Crystal, Space group, Functional, Result, observed
CuLi4O6Os, C2, r2SCAN shifted to the HSE06 gap, refractive index at long wavelengths 2.84; electronic permittivity 8.06; birefringence at long wavelengths 0.755; birefringence at 589 nm 1.340; onset of direct absorption at 1 per μm 1.39 eV; computed onset above band gap 0.12 eV, -
CsRhS2, R-3m, r2SCAN shifted to the HSE06 gap, refractive index at long wavelengths 2.88; electronic permittivity 8.32; refractive index at 589 nm 3.37; birefringence at long wavelengths 0.544; birefringence at 589 nm 0.844; onset of direct absorption at 1 per μm 2.33 eV, -
CrS4Sb, C2/m, r2SCAN+rVV10 shifted to the HSE06 gap, refractive index at long wavelengths 3.00; electronic permittivity 8.99; refractive index at 589 nm 3.71; birefringence at long wavelengths 0.487; birefringence at 589 nm 1.508; onset of direct absorption at 1 per μm 1.57 eV, -
PbCl2-type thoria, -, r2SCAN shifted to the HSE06 gap, refractive index at long wavelengths 2.14; electronic permittivity 4.59; refractive index at 589 nm 2.18; birefringence at long wavelengths 0.022; birefringence at 589 nm 0.025; Abbe number 43, "ThO2 (Fm-3m): refractive index 2.1113 (at 589 nm), electronic permittivity 4.3 (square of refractive index above lattice frequencies)"
pyrargyrite silver thioantimonite, R3c, r2SCAN+rVV10 shifted to the HSE06 gap, refractive index at long wavelengths 2.87; electronic permittivity 8.22; refractive index at 589 nm 3.27; birefringence at long wavelengths 0.116; birefringence at 589 nm 0.213; onset of direct absorption at 1 per μm 2.40 eV, "refractive index 3.1 (pyrargyrite, at 589 nm), size of the birefringence 0.203 (pyrargyrite, at 589 nm)"
H6O6Rb3Sc, R-3c, r2SCAN shifted to the HSE06 gap, refractive index at long wavelengths 1.57; electronic permittivity 2.48; refractive index at 589 nm 1.59; birefringence at long wavelengths 0.031; birefringence at 589 nm 0.031; Abbe number 52, -
O6ScSnTa, P4_2nm, r2SCAN shifted to the HSE06 gap, refractive index at long wavelengths 2.04; electronic permittivity 4.17; refractive index at 589 nm 2.08; birefringence at long wavelengths 0.108; birefringence at 589 nm 0.113; Abbe number 34, -
CrSbS, P213, r2SCAN shifted to the HSE06 gap, refractive index at long wavelengths 3.74; electronic permittivity 14.0; refractive index at 589 nm 5.47; onset of direct absorption at 1 per μm 1.70 eV; computed onset above band gap 0.57 eV; onset of direct absorption at 10 per μm 1.95 eV, -
Ag2Br2Cl2Zn, Pmn2_1, r2SCAN+rVV10 shifted to the HSE06 gap, refractive index at long wavelengths 1.91; electronic permittivity 3.65; refractive index at 589 nm 1.96; birefringence at long wavelengths 0.023; birefringence at 589 nm 0.028; Abbe number 26, -
Ag2AsLiSe4, I-4, r2SCAN+rVV10 shifted to the HSE06 gap, refractive index at long wavelengths 2.87; electronic permittivity 8.22; refractive index at 589 nm 3.29; birefringence at long wavelengths 0.003; birefringence at 589 nm 0.443; onset of direct absorption at 1 per μm 1.42 eV, -
Cl18LuTa6, R-3, r2SCAN+rVV10 shifted to the HSE06 gap, refractive index at long wavelengths 2.33; electronic permittivity 5.45; refractive index at 589 nm 1.73; birefringence at long wavelengths 0.002, -
monoclinic telluric acid (H6O6Te), -, r2SCAN+rVV10 shifted to the HSE06 gap, refractive index at long wavelengths 1.60; electronic permittivity 2.58; refractive index at 589 nm 1.62; birefringence at long wavelengths 0.034; birefringence at 589 nm 0.034; Abbe number 60, -
Cl18Ta6Y, R-3, r2SCAN+rVV10 shifted to the HSE06 gap, refractive index at long wavelengths 2.32; electronic permittivity 5.39; refractive index at 589 nm 1.72; birefringence at long wavelengths 0.001, -
BiFeO3, R3m, r2SCAN+U shifted to the HSE06 gap, refractive index at long wavelengths 2.36; electronic permittivity 5.55; refractive index at 589 nm 2.46; birefringence at long wavelengths 0.053; birefringence at 589 nm 0.074; Abbe number 18, "BiFeO3 (R3c): refractive index 2.91 (at 1550 nm, 298 K, polycrystalline film, graded-index model, spectroscopic ellipsometry); BiFeO3 (R3c): size of the birefringence 0.34 (at 550 nm, optically negative, 297 K, retardation measured on an oblique cut)"
ZrS2, R-3m, r2SCAN+rVV10 shifted to the HSE06 gap, refractive index at long wavelengths 2.82; electronic permittivity 7.96; refractive index at 589 nm 3.27; birefringence at long wavelengths 0.402; birefringence at 589 nm 0.579; onset of direct absorption at 1 per μm 2.54 eV, "ZrS2 (P-3m1): refractive index 3.14 (at 589 nm, middle principal value), electronic permittivity 9.23 (in the basal plane, infrared reflectivity)"
FNPa, R-3m, r2SCAN shifted to the HSE06 gap, refractive index at long wavelengths 4.56; electronic permittivity 20.8; refractive index at 589 nm 1.37; birefringence at long wavelengths 1.570; birefringence at 589 nm 0.640; onset of direct absorption at 1 per μm 0.65 eV, -
HgKSnTe4Tl, I222, r2SCAN+rVV10 shifted to the HSE06 gap, refractive index at long wavelengths 3.27; electronic permittivity 10.7; refractive index at 589 nm 3.94; birefringence at long wavelengths 0.380; birefringence at 589 nm 1.534; onset of direct absorption at 1 per μm 1.48 eV, -
C11H15BO3, P-1, r2SCAN+rVV10 shifted to the HSE06 gap, refractive index at long wavelengths 1.71; electronic permittivity 2.91; refractive index at 589 nm 1.74; birefringence at long wavelengths 0.230; birefringence at 589 nm 0.260; Abbe number 29, -
BrCl2CsSr, P4/mmm, r2SCAN+rVV10 shifted to the HSE06 gap, refractive index at long wavelengths 1.63; electronic permittivity 2.66; refractive index at 589 nm 1.65; birefringence at long wavelengths 0.008; birefringence at 589 nm 0.009; Abbe number 42, -
AuBr5Rb6, C2/m, r2SCAN+rVV10 shifted to the HSE06 gap, refractive index at long wavelengths 1.70; electronic permittivity 2.88; refractive index at 589 nm 1.74; birefringence at long wavelengths 0.000; birefringence at 589 nm 0.000; Abbe number 21, -
As2SrZn2, Pnma, r2SCAN shifted to the HSE06 gap, refractive index at long wavelengths 3.39; electronic permittivity 11.5; refractive index at 589 nm 4.13; birefringence at long wavelengths 0.138; birefringence at 589 nm 0.747; onset of direct absorption at 1 per μm 1.55 eV, -
La2Br5Cl, Pm, r2SCAN+rVV10 shifted to the HSE06 gap, refractive index at long wavelengths 2.00; electronic permittivity 4.01; refractive index at 589 nm 2.05; birefringence at long wavelengths 0.053; birefringence at 589 nm 0.058; Abbe number 28, -
Cl6IrLiNa2, R3, r2SCAN shifted to the HSE06 gap, refractive index at long wavelengths 1.75; electronic permittivity 3.08; refractive index at 589 nm 1.79; birefringence at long wavelengths 0.016; birefringence at 589 nm 0.019; Abbe number 30, -
NaNpSSe, R3m, r2SCAN+rVV10 shifted to the HSE06 gap, refractive index at long wavelengths 2.59; electronic permittivity 6.70; refractive index at 589 nm 2.55; birefringence at long wavelengths 0.610; birefringence at 589 nm 1.604; onset of direct absorption at 1 per μm 1.63 eV, -